First-principles data

r2SCAN+U+rVV10 run on monoclinic MnK₂Br₄Cl₂ [C2/m] finished: largest spin moment within a sphere = 3.35 μB
DFT (r2SCAN) run on SrCuO2 [Cmcm], +2% uniaxial strain along [010] finished: lattice constant a = 3.362 Å, lattice constant b = 11.52 Å, lattice constant c = 5.596 Å, density = 5.612 g/cm³, mean distance to the nearest neighbour = 2.108 Å, shortest distance from O to its first shell of neighbours = 1.939 Å [measured: SrCuO2 (Cmcm): a = 3.57, b = 16.32, c = 3.91 Å (300 K, on the paper's own axes); unstrained SrCuO2 (Cmcm): density 5.32 g/cm³ (single crystal, X-ray density)]
r2SCAN+rVV10 run on trigonal YH₂Br [P3̄m1] finished: energy above hull = 0.0 meV/atom, cohesive energy = 3.89 eV/atom, density = 4.54 g/cm³
DFT (r2SCAN) run on orthorhombic Ba-In compound Ba₆In₅ [Immm] finished: plasma frequency = 1.58 eV, rms Fermi velocity = 3.23 ×10⁵ m/s, resistivity times mean free path = 72.3 ×10⁻¹⁶ Ω m², lowest plasma frequency = 1.29 eV, highest plasma frequency = 1.85 eV, resistivity times mean free path along best axis = 54.9 ×10⁻¹⁶ Ω m²
DFT (r2SCAN) run on orthorhombic AgCaAsO₄ [Cmcm] finished: electron density of states mass = 0.39 m_e, effective density of conduction states at 300 K = 6.1e+18 per cm³, distance to the next conduction band = 2.81 eV, hole mass = 1.7 m_e, hole density of states mass = 4.1 m_e, effective density of valence states at 300 K = 2.1e+20 per cm³
r2SCAN+rVV10 run on monoclinic calcium cadmium selenide (Ca₂CdSe₃) [Cc] finished: bulk modulus = 41 GPa
DFT (r2SCAN) run on SrLaPdGe2 [C2/m] finished: nearest neighbours (Ge–Ge) = 2.47 Å, nearest neighbours (Pd–Ge) = 2.58 Å, nearest neighbours (La–Ge) = 3.20 Å, nearest neighbours (Sr–Ge) = 3.20 Å
r2SCAN+rVV10 run on Ba3Si4As6 [P21/m] finished: energy above hull = 0.0 meV/atom, cohesive energy = 4.17 eV/atom, density = 4.77 g/cm³
r2SCAN+rVV10 run on Cs2TaSeBr5 [I4mm] finished: field gradient Vzz (Cs) = -2.05 ×10²¹ V/m², field gradient's asymmetry (Cs) = 0.47, quadrupole coupling size (Cs) = 0.170 MHz, highest NQR line (Cs) = 0.036 MHz, field gradient Vzz (Ta) = -20.2 ×10²¹ V/m², field gradient's asymmetry (Ta) = 0.00
HSE06 with r2SCAN's spin-orbit shift run on 2D heterostructure PtTeSe/MoTeS finished: calculated lower sheet's gap = 1.49 eV, calculated upper sheet's gap = 1.13 eV
HSE06 with spin–orbit coupling run on orthorhombic barium silver zirconium sulfide (BaAg₂ZrS₄) [I222], p-type transport finished: Seebeck coefficient at 600 K (doping 1e+18 per cm³) = 469 μV/K, Seebeck coefficient at 600 K (doping 1e+19 per cm³) = 275 μV/K, Seebeck coefficient at 600 K (doping 1e+20 per cm³) = 108 μV/K
DFT (r2SCAN) run on orthorhombic Ni-Rh-Ga compound NiRh₃Ga [Cmcm] finished: mean field temperature = 299 K